Li2YBiI6 [P2_1/m]
functional: PET-MAD, harmonic (on a structure that the potential relaxed and DFT didn't)
MLIP ratio of the top to the bottom of the first phonon gap (1 if gapless): 1.09
EZP (ML potential): 19.6 meV atom⁻¹
vibrational entropy at 298 K from a machine-learning potential: 493 J/(mol K)
lattice specific heat Cv at 298 K (harmonic phonons, ML potential): 241 J/(mol K)

NaPdH2 [P4/mmm]
functional: PET-OMAD, harmonic (on a structure that the potential relaxed and DFT didn't)
MLIP ratio of the top to the bottom of the first phonon gap (1 if gapless): 1.71
EZP (ML potential): 96.2 meV atom⁻¹
vibrational entropy at 298 K from a machine-learning potential: 80.4 J/(mol K)
lattice specific heat Cv at 298 K (harmonic phonons, ML potential): 65.2 J/(mol K)

Mg3B5H21 [Cc]
functional: a learned potential, harmonic, on a structure that the potential relaxed and DFT didn't
MLIP ratio of the top to the bottom of the first phonon gap (1 if gapless): 1.23
EZP (ML potential): 203.5 meV atom⁻¹
vibrational entropy at 298 K from a machine-learning potential: 313 J/(mol K)

MgZr [Pm-3m]
functional: a learned potential, harmonic, on a structure that the potential relaxed and DFT didn't
MLIP ratio of the top to the bottom of the first phonon gap (1 if gapless): 1.59
EZP (ML potential): 34.5 meV atom⁻¹
vibrational entropy at 298 K from a machine-learning potential: 63.4 J/(mol K)

LiBF4 [P2_1]
functional: a learned potential, harmonic, on a structure that the potential relaxed and DFT didn't
MLIP ratio of the top to the bottom of the first phonon gap (1 if gapless): 1.11
EZP (ML potential): 84.8 meV atom⁻¹
vibrational entropy at 298 K from a machine-learning potential: 115.2 J/(mol K)

CaCO3 [P6_322]
functional: PET-MAD, harmonic (on a structure that the potential relaxed and DFT didn't)
MLIP ratio of the top to the bottom of the first phonon gap (1 if gapless): 1.75
EZP (ML potential): 100.1 meV atom⁻¹
vibrational entropy at 298 K from a machine-learning potential: 88.5 J/(mol K)
lattice specific heat Cv at 298 K (harmonic phonons, ML potential): 79.5 J/(mol K)
observed: CaCO3 (R-3c): standard entropy = 88.7 J/(mol K) (298 K), heat capacity = 83.5 J/(mol K) (298.15 K, evaluated compilation)

SrAl2Si2O8 [P21], element: Sr
functional: a learned potential, harmonic, on a structure that the potential relaxed and DFT didn't
MLIP ratio of the top to the bottom of the first phonon gap (1 if gapless): 1.11
EZP (ML potential): 93.0 meV atom⁻¹
vibrational entropy at 298 K from a machine-learning potential: 203 J/(mol K)
Sr-projected average phonon frequency ⟨ω⟩ (ML potential): 133 1/cm
single-axis rms vibrational amplitude of strontium at 298 K with a machine learning interatomic potential: 0.096 Å

Hf2PdGe2 [I4/mmm], element: Ge
functional: a learned potential, harmonic, on a structure that the potential relaxed and DFT didn't
MLIP ratio of the top to the bottom of the first phonon gap (1 if gapless): 1
EZP (ML potential): 24.4 meV atom⁻¹
vibrational entropy at 298 K from a machine-learning potential: 203.0 J/(mol K)
Ge-projected average phonon frequency ⟨ω⟩ (ML potential): 193 1/cm
single-axis rms vibrational amplitude of germanium at 298 K with a machine learning interatomic potential: 0.079 Å

LiH3SeO5 [P1]
functional: a learned potential, harmonic, on a structure that the potential relaxed and DFT didn't
MLIP ratio of the top to the bottom of the first phonon gap (1 if gapless): 1.04
EZP (ML potential): 149.4 meV atom⁻¹
vibrational entropy at 298 K from a machine-learning potential: 148 J/(mol K)

Ti2WGe2 [P4/mbm], element: Ge
functional: a learned potential, harmonic, on a structure that the potential relaxed and DFT didn't
MLIP ratio of the top to the bottom of the first phonon gap (1 if gapless): 1
EZP (ML potential): 38.8 meV atom⁻¹
vibrational entropy at 298 K from a machine-learning potential: 140.5 J/(mol K)
Ge-projected average phonon frequency ⟨ω⟩ (ML potential): 219 1/cm
single-axis rms vibrational amplitude of germanium at 298 K with a machine learning interatomic potential: 0.060 Å

K2Cu2ThS4 [C2/m], element: K
functional: PET-MAD, harmonic, on a structure that the potential relaxed and DFT didn't
MLIP ratio of the top to the bottom of the first phonon gap (1 if gapless): 1.26
EZP (ML potential): 29.0 meV atom⁻¹
vibrational entropy at 298 K from a machine-learning potential: 326.7 J/(mol K)
K-projected average phonon frequency ⟨ω⟩ (ML potential): 110 1/cm
mean force constant of K from a machine-learned potential: 29 N/m
single-axis rms vibrational amplitude of potassium at 0 K with a machine learning interatomic potential: 0.0647 Å

CaPtP [P6_3/mmc]
functional: a learned potential, harmonic, on a structure that the potential relaxed and DFT didn't
MLIP ratio of the top to the bottom of the first phonon gap (1 if gapless): 1.57
EZP (ML potential): 33.2 meV atom⁻¹
vibrational entropy at 298 K from a machine-learning potential: 102.3 J/(mol K)

ScV2B4C [R-3m]
functional: PET-MAD, harmonic (on a structure that the potential relaxed and DFT didn't)
MLIP ratio of the top to the bottom of the first phonon gap (1 if gapless): 1.1
EZP (ML potential): 87.5 meV atom⁻¹
vibrational entropy at 298 K from a machine-learning potential: 100.8 J/(mol K)
lattice specific heat Cv at 298 K (harmonic phonons, ML potential): 131.2 J/(mol K)

SrCaPb [Pnma], element: Sr
functional: a learned potential, harmonic, on a structure that the potential relaxed and DFT didn't
MLIP ratio of the top to the bottom of the first phonon gap (1 if gapless): 1.26
EZP (ML potential): 19.4 meV atom⁻¹
vibrational entropy at 298 K from a machine-learning potential: 135.9 J/(mol K)
Sr-projected average phonon frequency ⟨ω⟩ (ML potential): 89 1/cm
single-axis rms vibrational amplitude of strontium at 298 K with a machine learning interatomic potential: 0.120 Å

LiPd2GaO6 [C2/m]
functional: PET-MAD, harmonic (on a structure that the potential relaxed and DFT didn't)
MLIP ratio of the top to the bottom of the first phonon gap (1 if gapless): 1.11
EZP (ML potential): 70.1 meV atom⁻¹
vibrational entropy at 298 K from a machine-learning potential: 173 J/(mol K)
lattice specific heat Cv at 298 K (harmonic phonons, ML potential): 186 J/(mol K)

ThTi2N4 [Pbcn]
functional: PET-MAD, harmonic, on a structure that the potential relaxed and DFT didn't
MLIP ratio of the top to the bottom of the first phonon gap (1 if gapless): 1
EZP (ML potential): 69.0 meV atom⁻¹
vibrational entropy at 298 K from a machine-learning potential: 133.7 J/(mol K)

CdSb7As [P3m1]
functional: a learned potential, harmonic, on a structure that the potential relaxed and DFT didn't
MLIP ratio of the top to the bottom of the first phonon gap (1 if gapless): 1
EZP (ML potential): 17.7 meV atom⁻¹
vibrational entropy at 298 K from a machine-learning potential: 421.2 J/(mol K)

TlGaSn2Se6 [P1], element: Tl
functional: PET-MAD, harmonic, on a structure that the potential relaxed and DFT didn't
MLIP ratio of the top to the bottom of the first phonon gap (1 if gapless): 1.47
EZP (ML potential): 23.4 meV atom⁻¹
vibrational entropy at 298 K from a machine-learning potential: 455 J/(mol K)
Tl-projected average phonon frequency ⟨ω⟩ (ML potential): 22 1/cm
mean force constant of Tl from a machine-learned potential: 8 N/m

K2TaSbO6 [C2/m]
functional: PET-MAD, harmonic (on a structure that the potential relaxed and DFT didn't)
MLIP ratio of the top to the bottom of the first phonon gap (1 if gapless): 1.07
EZP (ML potential): 62.6 meV atom⁻¹
vibrational entropy at 298 K from a machine-learning potential: 226 J/(mol K)
lattice specific heat Cv at 298 K (harmonic phonons, ML potential): 195 J/(mol K)

TlCaI3 [Pnma]
functional: a learned potential, harmonic, on a structure that the potential relaxed and DFT didn't
MLIP ratio of the top to the bottom of the first phonon gap (1 if gapless): 1.63
EZP (ML potential): 15.1 meV atom⁻¹
vibrational entropy at 298 K from a machine-learning potential: 270.0 J/(mol K)

Sr4Ni11O25 [P-1], element: Ni
functional: a learned potential, harmonic, on a structure that the potential relaxed and DFT didn't
MLIP ratio of the top to the bottom of the first phonon gap (1 if gapless): 1.04
EZP (ML potential): 77.0 meV atom⁻¹
vibrational entropy at 298 K from a machine-learning potential: 628 J/(mol K)
Ni-projected average phonon frequency ⟨ω⟩ (ML potential): 352 1/cm

LaYIr2H4 [Amm2], element: H
functional: PET-MAD, harmonic (on a structure that the potential relaxed and DFT didn't)
MLIP ratio of the top to the bottom of the first phonon gap (1 if gapless): 3.87
EZP (ML potential): 118.7 meV atom⁻¹
vibrational entropy at 298 K from a machine-learning potential: 176.8 J/(mol K)
lattice specific heat Cv at 298 K (harmonic phonons, ML potential): 116.0 J/(mol K)
H-projected average phonon frequency ⟨ω⟩ (ML potential): 1164 1/cm
single-axis rms vibrational amplitude of hydrogen at 298 K with a machine learning interatomic potential: 0.147 Å

Ga(NH3)H3 [R3m]
functional: a learned potential, harmonic, on a structure that the potential relaxed and DFT didn't
MLIP ratio of the top to the bottom of the first phonon gap (1 if gapless): 1.62
EZP (ML potential): 209.9 meV atom⁻¹
vibrational entropy at 298 K from a machine-learning potential: 104.8 J/(mol K)

Li2Si3B2O10 [P3_121]
functional: a learned potential, harmonic, on a structure that the potential relaxed and DFT didn't
MLIP ratio of the top to the bottom of the first phonon gap (1 if gapless): 1.01
EZP (ML potential): 109.9 meV atom⁻¹
vibrational entropy at 298 K from a machine-learning potential: 201 J/(mol K)

Na2LiBeF5 [P4/nmm], element: Li
functional: a learned potential, harmonic, on a structure that the potential relaxed and DFT didn't
MLIP ratio of the top to the bottom of the first phonon gap (1 if gapless): 1.03
EZP (ML potential): 61.4 meV atom⁻¹
vibrational entropy at 298 K from a machine-learning potential: 194.4 J/(mol K)
Li-projected average phonon frequency ⟨ω⟩ (ML potential): 346 1/cm
single-axis rms vibrational amplitude of lithium at 298 K with a machine learning interatomic potential: 0.130 Å

RbCu3Se2 [P-3m1], element: Cu
functional: PET-OMAD, harmonic (on a structure that the potential relaxed and DFT didn't)
MLIP ratio of the top to the bottom of the first phonon gap (1 if gapless): 1.18
EZP (ML potential): 23.6 meV atom⁻¹
vibrational entropy at 298 K from a machine-learning potential: 263.4 J/(mol K)
lattice specific heat Cv at 298 K (harmonic phonons, ML potential): 143.4 J/(mol K)
Cu-projected average phonon frequency ⟨ω⟩ (ML potential): 135 1/cm
single-axis rms vibrational amplitude of copper at 298 K with a machine learning interatomic potential: 0.164 Å

Sc2Ir5GaSi2 [P4/mbm], element: Sc
functional: a learned potential, harmonic, on a structure that the potential relaxed and DFT didn't
MLIP ratio of the top to the bottom of the first phonon gap (1 if gapless): 1.11
EZP (ML potential): 37.2 meV atom⁻¹
vibrational entropy at 298 K from a machine-learning potential: 318 J/(mol K)
Sc-projected average phonon frequency ⟨ω⟩ (ML potential): 215 1/cm
single-axis rms vibrational amplitude of scandium at 298 K with a machine learning interatomic potential: 0.077 Å

Rb3PbSc2O4 [P1]
functional: a learned potential, harmonic, on a structure that the potential relaxed and DFT didn't
MLIP ratio of the top to the bottom of the first phonon gap (1 if gapless): 1
EZP (ML potential): 46.8 meV atom⁻¹
vibrational entropy at 298 K from a machine-learning potential: 312 J/(mol K)

Ca2MgWO6 [R3]
functional: a learned potential, harmonic, on a structure that the potential relaxed and DFT didn't
MLIP ratio of the top to the bottom of the first phonon gap (1 if gapless): 1.08
EZP (ML potential): 66.1 meV atom⁻¹
vibrational entropy at 298 K from a machine-learning potential: 205 J/(mol K)

TiMoSn [Pnma], element: Sn
functional: a learned potential, harmonic, on a structure that the potential relaxed and DFT didn't
MLIP ratio of the top to the bottom of the first phonon gap (1 if gapless): 1
EZP (ML potential): 33.2 meV atom⁻¹
vibrational entropy at 298 K from a machine-learning potential: 93.6 J/(mol K)
Sn-projected average phonon frequency ⟨ω⟩ (ML potential): 150 1/cm
single-axis rms vibrational amplitude of tin at 298 K with a machine learning interatomic potential: 0.070 Å

KMg2Zn2P3 [R-3m]
functional: a learned potential, harmonic, on a structure that the potential relaxed and DFT didn't
MLIP ratio of the top to the bottom of the first phonon gap (1 if gapless): 1.06
EZP (ML potential): 36.8 meV atom⁻¹
vibrational entropy at 298 K from a machine-learning potential: 251.2 J/(mol K)

V3Cr3BP2 [P-62m]
functional: PET-OMat, harmonic (on a structure that the potential relaxed and DFT didn't)
MLIP ratio of the top to the bottom of the first phonon gap (1 if gapless): 1.24
EZP (ML potential): 55.5 meV atom⁻¹
vibrational entropy at 298 K from a machine-learning potential: 185.4 J/(mol K)
lattice specific heat Cv at 298 K (harmonic phonons, ML potential): 186.3 J/(mol K)